First-principles data

rhombohedral FeSc2Zn3 (R-3m) | r²SCAN | occupation n_3d per Sc atom: 2.1 | occupied Sc 3d band centre relative to E_F: -1.54 eV | occupation n_3d per Fe atom: 6.8 | occupied Fe 3d band centre relative to E_F: -2.50 eV | occupation n_3d per Zn atom: 9.9 | occupied Zn 3d band centre relative to E_F: -7.32 eV
monoclinic ordered Ba2Al0.5Ga0.5Te4 (Pm) | DFT-LDA | calculated band gap: 0.0 eV
rhombohedral FeLaO3 (R-3c) | GGA-PBEsol | E_f: -2.5 eV/atom [experimental value: FeLaO3 (Pnma): formation enthalpy -1374 kJ/mol (298 K)]
Ni3Pt (Pmm2) | r²SCAN | R(450 nm): 64 % | R(550 nm): 68 % | R(633 nm): 71 % | R(650 nm): 72 %